Calculated properties

Formula & Symmetry & Case & Functional & Result & measured \\
\hline
La$_3$MgCo$_8$ & P3m1 & - & r2SCAN & magnetic moment 0.00 μB/atom & - \\
Cr$_3$GeC & Cmcm & double counting: fixed, bands: pbesol, kelvin: 600 & PBEsol+DMFT at 600 K with a fixed double counting, paramagnetic & paramagnet's gap by DMFT 0.0 eV; mass enhancement by DMFT 1.69; electronic heat capacity coefficient γ by DMFT, per formula unit 24.2 mJ/(mol K²); paramagnet's largest lasting local moment along one axis by DMFT 0.79 μB; largest instantaneous local moment along one axis by DMFT 2.11 μB & - \\
Sn$_3$F$_8$ & P2$_1$/c & - & r2SCAN+rVV10 & electrons per atom (filled shells, Sn 5s) 1.3; band centre from the valence band top (filled shells, Sn 5s) -3.42 eV; electrons per atom (filled shells, Sn 5p) 0.8; band centre from the valence band top (filled shells, Sn 5p) -4.07 eV; electrons per atom (filled shells, F 2p) 5.6; band centre from the valence band top (filled shells, F 2p) -3.88 eV & - \\
Hf$_3$TiN$_4$ & R-3m & - & r2SCAN & resistivity times mean free path along worst axis 9.77 ×10⁻¹⁶ Ω m² & - \\
(0 1 0)-oriented Gd$_4$Al$_4$O$_{11}$ surface & Pm & outermost layer half a layer of Gd$_2$O, subsurface 2 O, from the bulk band edges & r2SCAN & surface electron affinity 1.15 eV & - \\
Bi6FeTi4O18 & Fmm2 & - & r2SCAN+U & electron effective mass 0.86 m_e & - \\
Cd$_4$As$_2$I$_3$ & Pa-3 & - & r2SCAN+D4 & volume 30.9 Å³/atom & volume = 30.46 Å³/atom (diffraction) \\
HgZr2Br4 & C2/m & - & r2SCAN+rVV10 shifted to the HSE06 gap & onset of direct absorption at 10 per μm 1.35 eV; efficiency of an ideal solar cell 0.5 μm thick by direct absorption 27.9 % & - \\
Ag$_2$HfBr$_4$Cl$_2$ & C2/m & - & HSE06+D3 & volume 28.9 Å³/atom & - \\
Ni$_8$Au & I4/mmm & - & r2SCAN & magnetisation 0.66 T; spin polarisation at Fermi level -78 % & - \\
Sc$_5$ZrPd$_4$ & P4/mmm & - & r2SCAN & absorption of a small sphere in water (400 to 700 nm) 30 μm²/μm³; absorption of a small sphere in water (700 to 1350 nm) 5.5 μm²/μm³ & - \\
Sr3CrF8 & Immm & - & r2SCAN+U & largest atomic moment 2.93 μB; magnetisation 0.00 T; lead of parallel spins over the best other order -32.6 meV per magnetic atom & - \\
Ba$_2$MnP$_2$O$_8$ & C2/m & -0.8% biaxial strain parallel to (001) & GAM & magnetic moment 0.38 μB/atom & - \\
ErV$_2$Al$_{20}$ & Fd-3m & - & r2SCAN & plasma frequency 2.70 eV; rms Fermi velocity 3.76 ×10⁵ m/s; resistivity times mean free path 28.4 ×10⁻¹⁶ Ω m² & - \\
BiGaO$_3$ & Pcca & - & Meep, on r2SCAN with the gap of HSE06 & efficiency of a flat lens's zone at 532 nm 38.4 % & - \\
CuCoF$_4$ & Cmmm & - & r2SCAN+U & other spins edge below the valence band top 0.36 eV; other spins edge above the conduction band bottom 2.56 eV & - \\
C$_{14}$H$_{13}$N$_3$O$_4$S & P-1 & - & r2SCAN+rVV10 & energy above hull 359 meV/atom; cohesive energy 4.88 eV/atom; density 1.61 g/cm³ & - \\
Y3Pt4Al2 & C2/m & - & r2SCAN & width of hyperbolic range 0.00 eV; mean interband ε2 from 800 to 2500 nm 38 & - \\
CrCuSe4 & P2/m & - & GAM & magnetic moment 0.00 μB/atom & - \\
Hg$_2$CdSe$_3$ & Cc & - & r2SCAN+rVV10 & states at Fermi level with spin-orbit coupling 0.00 per eV per atom & - \\
La2Pd3AuSn2 & P3m1 & - & r2SCAN & mean interband ε2 from 800 to 2500 nm 26 & - \\
BaLaSn & I4/mmm & - & r2SCAN & mean interband ε2 from 800 to 2500 nm 18 & - \\
Y$_{12}$Ru$_6$Bi & Im-3 & - & r2SCAN & states at the Fermi level per eV per atom of its element (Y 4d) 0.74; states at the Fermi level per eV per atom of its element (Ru 4d) 0.57; states at the Fermi level per eV per atom of its element (Bi 6s) 0.015; states at the Fermi level per eV per atom of its element (Bi 6p) 0.18 & - \\
Sc$_5$Pt$_4$Ge$_6$ & Immm & - & r2SCAN & states at the Fermi level 0.27 per eV per atom & - \\